Simulation summary

## Tl2MoNaF6 in Fm-3m
EV93 results
largest spin moment on one atom: 2.607 μB

## FeLa2MgO6 in C2/m, under 4 GPa
r2SCAN results
remark: doubtful: the cells may be in different spin or electronic states, so their differences needn't come from the stated change
largest spin moment on one atom: 1.803 μB

## Sr2CaRuO6 in I4/m, -1.6% biaxial strain in the (001) plane
HSE12s results
largest spin moment on one atom: 1.232 μB
energy relative to the unstrained cell: 5.273 meV/atom
mean in-plane stress, positive in tension: -4.065 GPa

## ordered Ta0.5Nb0.5VO3 in R3, ferromagnetic
HSE06 results
largest spin moment on one atom: 2.394 μB

## CrGaInScO6 in R3
PBE0 results
largest spin moment on one atom: 2.610 μB

## MnCu2GeS4 in I-42m, (001) biaxial strain, ε = +1%
HSE06 results
largest spin moment on one atom: 4.454 μB
expt.: unstrained MnCu2GeS4 (Pmn21): ordered moment 4.3 μB (for Mn, neutron diffraction)

## ReCaF6 in R-3m
r2SCAN results
largest spin moment on one atom: 1.754 μB

## BaCo2F6 in P-31m, +2.4% uniaxial strain along [11-20], other dimensions held
AM05+U results
largest spin moment on one atom: 2.804 μB

## Cu3SrGe4O12 in Im-3, cell parameters taken from SrCu3Sn4O12
B3PW91 results
largest spin moment on one atom: 0.704 μB

## CrTi4CN4 in C2/m
HSEsol results
remark: not the ground state
largest spin moment on one atom: 2.506 μB

## LaCmCl6 in P-6
PBEsol results
largest spin moment on one atom: 6.728 μB

## LaAmI6 in P-6, 1 + 1 superlattice
PBEsol+U results
largest spin moment on one atom: 6.232 μB

## C6H23N3NiO7S in P-1
vdW-DF-cx results
largest spin moment on one atom: 1.552 μB

## MnLiO2 in P2/c
HSE06 results
largest spin moment on one atom: 3.423 μB
expt.: MnLiO2 (Pmmn): ordered moment 3.69 μB (for Mn, 11 K, neutron powder diffraction)

## PtSn2VS8 in P-3m1
SCAN results
largest spin moment on one atom: 1.380 μB

## MnRaSO6 in P312, under 6 GPa
PBEsol results
largest spin moment on one atom: 2.624 μB

## Ruddlesden-Popper TiSr2O4, Mn(Ti) center, 1/5 substitution
DD-RSH-CAM results
remark: doubtful: differences from other cells or methods may come from unequal k-meshes, smearings or other settings
largest spin moment on one atom: 2.994 μB

## FeTlF6 in R-3
PBEsol results
largest spin moment on one atom: 4.121 μB

## C6H16CoN10O8 in P-1, (001)-plane biaxial strain: +3.6%, cell clamped out of plane
HSE06+D3 results
largest spin moment on one atom: 2.763 μB

## VMgO3 in Cmcm, (100)-plane biaxial strain: +1.6%, cell clamped out of plane
PBEsol results
largest spin moment on one atom: 0.761 μB
energy relative to the unstrained cell: 6.303 meV/atom
mean in-plane stress, positive in tension: 4.402 GPa

## VZrI6 in P-31m
PBEsol+SOC results
remark: not the ground state
largest spin moment on one atom: 2.382 μB
largest orbital moment on one atom, in size: 0.018 μB

## FeAlH6 in R-3
HSE03 results
largest spin moment on one atom: 0.942 μB

## CuEuSF in P4/nmm
Hartree-Fock results
largest spin moment on one atom: 6.806 μB

## InMnAgTe3 in Cm, magnetic configuration: parallel
LDA results
largest spin moment on one atom: 4.037 μB